| Formula | Symmetry | System | Theory | Result | expt. |
|---|---|---|---|---|---|
| zinc telluride (ZnTe) | - | tantalum substitutional on zinc (TaZn), at the chemical potential limit most favorable to the defect | r2SCAN+rVV10 with HSE06 band edges | defect formation energy at the valence band maximum (q = +3) 1.33 eV; defect formation energy at the valence band maximum (q = +2) 1.27 eV; defect formation energy at the valence band maximum (q = +1) 1.49 eV; defect formation energy at the valence band maximum (q = 0) 3.14 eV; defect formation energy at the valence band maximum (q = -1) 5.50 eV | - |
| K2TlInBr6 | R3 | - | r2SCAN+rVV10 | computed energy band gap 2.53 eV | - |
| In8Sn2Bi | C2/m | - | r2SCAN | ε″ (interband, 3 eV) 7.1; ε″ (interband, 5 eV) 1.8 | - |
| rock salt strontium monoselenide | Fm-3m | - | HSE06 | polycrystalline shear modulus G 28.9 GPa; Young's modulus (isotropic average) 71.0 GPa; Poisson coefficient ν in the isotropic approximation 0.227; elastic stiffness c11 98.7 GPa; elastic stiffness c12 15.8 GPa; elastic stiffness c13 15.8 GPa | - |
| Sc5ZrRu4 | P4/mmm | - | r2SCAN | abs. cross section per particle volume (small sphere in water, 400–700 nm) 15 μm²/μm³; abs. cross section per particle volume (small sphere in water, 700–1350 nm) 8.2 μm²/μm³ | - |
| TiAu2 | I4/mmm | -1.2% (100) biaxial strain | MACE-MPA-0 (machine-learned potential) | strain energy E_s 2.822 meV/atom; avg. in-plane stress (+ = tension) -2.084 GPa | - |
| fluorapatite (pentacalcium fluoride triphosphate) | - | - | PBE+D3 | lattice parameter a 9.393 Å; cell length c 6.867 Å | a = 9.373, c = 6.883 Å (diffraction) |
| SrTi2O5 | Cmcm | electrons | HSE06 + SOC | maximum S²σ/τ at 300 K 10 ×10¹⁰ W/(m K² s); maximum S²σ/τ at 600 K 19 ×10¹⁰ W/(m K² s); maximum S²σ/τ at 900 K 25 ×10¹⁰ W/(m K² s) | - |
| BaSrCa5 | C2/c | - | r2SCAN | magnitude of the Sr quadrupole coupling constant 6.28 MHz; highest nuclear quadrupole resonance frequency of strontium 1.03 MHz | - |
| C12H12EuNaO12 | C2221 | - | r2SCAN+rVV10 | energy above the ground-state hull 141 meV/atom; energy of cohesion 5.10 eV atom⁻¹; D_calc 2.24 g/cm^3 | - |
| junction between KNbO3 and PbTi0.25Zr0.75O3 on a (001) KNbO3 substrate | - | - | a dielectric-dependent hybrid + SOC | VBM of the first layer relative to the second layer -0.948 eV; computed E_g(first layer) 2.889 eV; computed E_g(second layer) 2.939 eV | - |
| K3Cu3Nb2Se8 | C2/c | - | r2SCAN+rVV10 | band center ε_4p − E_VBM of occupied Se states -2.53 eV | - |
| MgCd6HgTe8 | P1 | neutral tellurium vacancy defect (VTe) (site 1 of 8), 32-atom supercell | r2SCAN | average displacement of first-nearest-neighbor atoms away from the defect site -0.342 Å; maximum host-atom displacement Δr_max 1.086 Å | - |
| samarium monoaluminate (SmAlO3) | Pnma | - | r2SCAN | modulus of rigidity (G) 125 GPa; modulus of elasticity in tension 309 GPa; Poisson's ratio σ 0.24; D_calc 7.17 g/cm^3; bulk modulus of elasticity 197 GPa; universal anisotropy index (5G_V/G_R + K_V/K_R − 6) 0.19 | shear modulus 123 GPa (perovskite, isotropic aggregate), density 7.18 g/cm³ (perovskite), bulk modulus 198 GPa (orthorhombic perovskite, Brillouin scattering) |
| GeS2 | P3121 | +1.5% biaxial strain in the (0001) plane | HSE06+BSE | binding energy E_b of the lowest-energy direct exciton 0.387 eV; lowest bright exciton energy 2.633 eV; index of refraction n at a wavelength of 589 nm accounting for electron-hole attraction 2.805 | unstrained GeS2 (amorphous): refractive index 2.1635 (at 532 nm) |
| chalcopyrite silver aluminium diselenide | - | uniaxially strained by +2% along [100] | HSE06 | computed energy band gap 2.31 eV | unstrained AgAlSe2 (I-42d): band gap 2.7 eV (powder, diffuse reflectance) |